DFT results

SevenNet-l3i5 (machine-learned potential) run on BaV2PdO8 (space group P-3) finished: lowest optical phonon frequency at Γ (imaginary shown as negative) = 52.89 1/cm
Boltzmann equation in r2SCAN run on behierite (tantalum borate), temperature: 300, grain: 20 finished: direction-averaged lattice contribution to the thermal conductivity at 300 K from Boltzmann transport theory at the r2SCAN level = 46.09 W/m-K, smallest eigenvalue of the κL tensor at 300 K (r2SCAN-BTE) = 43.12 W/m-K, highest-to-lowest directional ratio of lattice thermal conductivity κl at 300 K obtained by solving the BTE with r2SCAN force constants = 1.21, ⟨Γ/ω⟩ (phonon BTE, r2SCAN, 300 K) = 0.65 %, relative coherence contribution to the lattice thermal conductivity at 300 K (BTE, r2SCAN) = 0.98 %, mean phonon thermal conductivity κph at 300 K and 20 nm grain size calculated with the r2SCAN functional = 9 W/m-K
r2SCAN with HSE06 band edges run on monoclinic gallium(III) oxide, Cd_Ga defect, site 4i at 0.34 0 0.19, in the growth that favours it most finished: defect formation energy at mid-gap = 1.76 eV
r2SCAN+rVV10 shifted to the HSE06 gap run on C22H26O6S (space group Amm2) finished: n(0) = 1.74, clamped-ion dielectric permittivity ε(∞) = 3.01, refractive index at 589 nm = 1.79, birefringence Δn at long wavelengths = 0.148, birefringence Δn at 589 nm = 0.191, Abbe no. = 16
GGA-PBEsol run on BaPdO3 (space group P63/mmc) finished: lowest optical phonon frequency at Γ (imaginary shown as negative) = -60.56 1/cm
TASK run on CuNiO2(100) (space group C2/m), 7.2 Å film (remark: doubtful) finished: work function = 4.15 eV
r2SCAN meta-GGA run on Sc3Zn2Ga3 (space group Cmcm) finished: modulus of elasticity in shear = 61.1 GPa, Young's modulus = 149 GPa, negative ratio of transverse to axial strain = 0.22, theoretical density = 5.48 g/cm3, bulk modulus (K) = 89.9 GPa, elastic anisotropy (universal index) = 0.11
r2SCAN+U and HSE06 run on Ba2MnGe2O7 (space group P-421m) finished: highest LO frequency of the IR-active modes = 853 1/cm
r2SCAN meta-GGA run on 3R-tantalum carbosulfide finished: magnetization M = 0.00 μB per atom
TM run on BaAgGa3 (space group I4mm), +3.38% shear strain between [001] and [100] finished: density of states N(E) averaged over approximately EF ± 0.2 eV = 0.422 states/eV per atom, strain energy per atom = 3.698 meV per atom, shear stress component = 1.426 GPa
GGA-PBEsol run on zinc-blende CuCl (space group F-43m) finished: c33 = 71.1 GPa, c44 = 16.3 GPa, c66 = 16.3 GPa; vs experiment: C44 13.6 GPa (single crystal, 300 K)
r2SCAN meta-GGA run on Mg3Pt2Cu (space group Cmmm) finished: worst-axis resistivity scaling figure of merit ρ0 × λ = 10.8 ×10⁻¹⁶ Ω m²
r2SCAN+rVV10 with HSE06 band edges run on ScSbTe3 (space group Pnma), H_i defect finished: (+/−) CTL above the VBM = 0.56 eV, (+/−) CTL below the CBM = 0.59 eV
r2SCAN+rVV10 run on HfSe3(001) [P21/m]/Si(110) [Fd-3m] finished: W_sep = 1.73 J/m2, shortest interfacial contact distance = 2.24 Å, potential step due to the interface dipole = -0.00650 eV
r2SCAN+U+rVV10 run on NaTlCo2Cl8 (space group P-1) finished: E(VB) − E(VB−1) in the spin channel of the valence-band maximum = 0.04 eV
r2SCAN meta-GGA run on Pd4Se (space group P-421c) (remark: doubtful: it includes the strain energy of another functional's geometry) finished: formation enthalpy = -0.17 eV/atom
HSE06 hybrid DFT run on rubidium hydrogen sulfide (space group R3m), Cs_Rb defect, 1 in 12 (remark: doubtful: it includes the strain energy of another functional's geometry) finished: substitutional energy = -0.01 eV
r2SCAN meta-GGA run on Sr6Ru3O14 (space group P3) finished: computed VBM–CBM gap = 0.06 eV
r2SCAN meta-GGA run on Ir2FeSi (space group P4/mmm) finished: density of states at the Fermi level = 0.32 per eV per atom
r2SCAN+rVV10 with HSE06 band edges run on Ca3In2As4 (space group Pnnm), Li_Ca defect, site 2a at 0 0 0, in the growth that favours it most finished: energy of formation for net charge 0 with the electron chemical potential at the VBM = 0.51 eV, energy of formation for net charge -1 with the electron chemical potential at the VBM = 0.52 eV
HSE06 hybrid DFT run on AgPtCl2F4 (space group C2/m) finished: computed VBM–CBM gap = 0.37 eV
HSE06 hybrid DFT run on anatase (titania), Y_Ti-Y_Ti pair (remark: the host may rearrange around Y_Ti–Y_Ti(+2); the host may rearrange around Y_Ti(+1)) finished: pair binding energy (energy cost of separating the pair) for (Y_Ti–Y_Ti)²⁺ from Y_Ti⁺ + Y_Ti⁺ = 0.04 eV
r2SCAN+rVV10 run on TlPdTe (space group C2/m) finished: plasma frequency = 2.75 eV, root-mean-square Fermi velocity = 5.33 ×10⁵ m/s, figure of merit ρ0λ = 36.7 ×10⁻¹⁶ Ω m², minimum unscreened plasma frequency = 1.82 eV, Drude plasma energy (maximum over directions) = 3.29 eV, product of bulk resistivity and mean free path (ρ0λ) along the optimal axis = 25.9 ×10⁻¹⁶ Ω m²
r2SCAN shifted to the HSE06 gap + SOC run on Mg3BiSb (space group P-1) finished: computed excess of the optical onset over the energy gap = 0.36 eV, photon energy hν at the 10 per micron onset of direct absorption = 2.19 eV, α_dir(589 nm) = 7.2 per μm, limiting efficiency of a 0.5-micrometre-thick solar cell based on the direct absorption spectrum = 22.3 %
r2SCAN meta-GGA run on Sc4Ni3Ga (space group R-3m) finished: occupation n_3d per Sc atom = 1.9, mean energy of the filled scandium 3d states measured from the Fermi level = -2.08 eV, occupation n_3d per Ni atom = 8.9, mean energy of the filled nickel 3d states measured from the Fermi level = -2.00 eV, occupation n_4s per Ga atom = 1.3, mean energy of the filled gallium 4s states measured from the Fermi level = -6.75 eV
HISS run on MnBi2O6 (space group P-31m) (remark: not the ground state) finished: largest local magnetic moment (spin contribution) = 4.552 μ_B
r2SCAN meta-GGA run on BaCa(O2)2 (space group P-1) finished: formation enthalpy = -2.05 eV/atom
r2SCAN+rVV10 run on Ba3Ag2Zn2P4 (space group P-3m1) finished: B/G ratio = 1.65, longitudinal wave velocity = 4.49 km/s, transverse sound velocity = 2.60 km/s, average sound velocity = 2.89 km/s, ΘD = 297 K, κ_min = 0.64 W/m-K
r2SCAN meta-GGA run on Ca2AgRuO6 (space group R3), at 600 K finished: phonon thermal conductivity along the a axis = 2.1 W/m-K, lattice contribution to the b-axis thermal conductivity = 2.1 W/m-K, κL,c = 1.8 W/m-K
DFT-LDA run on Co6PtPd (space group P4/mmm), +3.6% uniaxial strain along [110], other dimensions held finished: density of states N(E) averaged over approximately EF ± 0.2 eV = 1.188 states/eV per atom, spin polarization P close to the Fermi level = -73.53 %, largest local magnetic moment (spin contribution) = 1.840 μ_B
r2SCAN meta-GGA run on ScBC (space group P63/mmc) finished: average QTAIM charge of Sc = 1.35 e, average QTAIM charge of B = 0.99 e, average QTAIM charge of C = -2.33 e
HSE06 hybrid DFT run on RaMn2O3 (space group Immm) finished: max abs(m) in Mn atomic spheres = 4.07 μ_B